First-principles data

According to hybrid DFT (HSE06), KLiMnBr4 (P21/m) has a computed minimum direct energy gap of 4.76 eV.
According to r2SCAN+rVV10, Br<sub>2</sub>Te<sub>2</sub>Zr (C2/m, monoclinic) has a computed minimum direct energy gap of 0.42 eV and a computed energy gap including spin-orbit interaction of 0.32 eV.
According to r2SCANh, chalcopyrite MgN<sub>2</sub>Si (I-42d, tetragonal) has a computed minimum direct energy gap of 4.99 eV, a density of 3.18 g/cm^3 and an energy above the convex hull of competing phases of 34 meV/atom. Experimentally, MgN2Si (Pna21) has a smallest direct gap of 6.35 eV (film, optical transmittance) and a density of 3.12 g/cm³ (X-ray density, X-ray powder diffraction).
At the hybrid DFT (HSE06) level, DyK<sub>3</sub>Se<sub>6</sub>Tb<sub>2</sub> (C2/m, monoclinic) (remark: 4f levels left out) shows a computed minimum direct energy gap of 3.22 eV.